Computed values

Crystal & Symmetry & System & lab value & Theory & Remark & Result \\
\hline
amorphous O-In-Ga-Zn (14.3 at.% In, 14.3 at.% Ga and 14.3 at.% Zn, balance O) & - & Sn incorporated on the In site (Sn$_{In}$) & - & DFT-HSE06 & this method failed its lab check; a learned potential made the glass; only 3 of 6 sites gave a value & σ of ε(0/-1) − E$_{VBM}$ over sites 0.42 eV \\
Cu$_3$AsO$_4$ & P-43m & - & - & DFT-r2SCAN & - & mean atomic volume 12.0 Å³/atom \\
Pt7Ag5 & C2/m & neutral Pt vacancy (next to 6 Ag and 6 Pt), 36-atom cell, Ag-rich & - & DFT-r2SCAN & - & defect formation enthalpy ΔH$_f$ 1.56 eV \\
CoGeTe3 & R-3 & - & - & DFT-HSE06 & - & calculated energy band gap 0.71 eV \\
D022 VNi$_3$ & - & - & - & PBEsol+DMFT & - & largest persistent d-electron local moment in the paramagnet 0.272 μB; largest instantaneous d-electron local moment 1.903 μB; quasiparticle mass renormalisation 1.404 \\
Eu$_4$As$_2$O(101) surface & I4/mmm & terminated by EuO over Eu and, on the other side, terminated by Eu over As & - & r²SCAN+rVV10 & - & surface energy averaged over both terminations 0.84 J m-2; average tensile surface stress (τ$_{11}$ + τ$_{22}$)/2 0.7 N/m \\
TbPO$_4$ & I4$_1$/amd & - & highest zone-centre phonon 1048 cm⁻¹ (295 K, micro-Raman) & optB86b-vdW & without LO-TO splitting & top zone-centre optical mode 1024 cm^-1 \\
rutile MgF$_2$ & P4$_2$/mnm & O incorporated on the F sublattice (O$_{F}$), Δμ at the growth limit of lowest defect ΔH$_f$ & - & r²SCAN with HSE06 band edges & - & formation energy E$_f$ of the defect with charge 0 for a Fermi level at the top of the valence band 1.57 eV; formation energy E$_f$ of the defect with charge -1 for a Fermi level at the top of the valence band 6.73 eV \\
β-Ga$_2$O$_3$ & - & C–Hf defect pair (C$_{O}$–Hf$_{Ga}$) & - & DFT-HSE06 & C_O–Hf_Ga(+5) may not be converged; the host may rearrange around C_O–Hf_Ga(+5) & binding energy of the complex for (C$_{O}$–Hf$_{Ga}$)$^{5+}$ formed from C$_{O}^{4+}$ + Hf$_{Ga}^{+}$ (> 0 is attractive) -2.11 eV \\
InVF4 & C2/c & - & - & r²SCAN+U & - & % change in a per 1% change in cell volume 0.25; Δb/b (%) per 1% ΔV/V 0.32; percent change in lattice parameter c per 1% change in volume 0.36 \\
La4SiO8 & Pnma & N on O's site, site 4c at 0.34 0.25 0.76 & - & r²SCAN with HSE06 band edges & - & (+/0) level relative to the valence band maximum 0.78 eV; (+/0) level's depth below the conduction band minimum 4.92 eV; (0/−) level relative to the valence band maximum 1.77 eV; (0/−) level's depth below the conduction band minimum 3.93 eV \\
Cu$_2$As contact on ZnO(10-10) & - & - & - & r²SCAN with HSE06 band edges & this method failed its lab check & n-type SBH 0.04 eV; p-type SBH 2.46 eV \\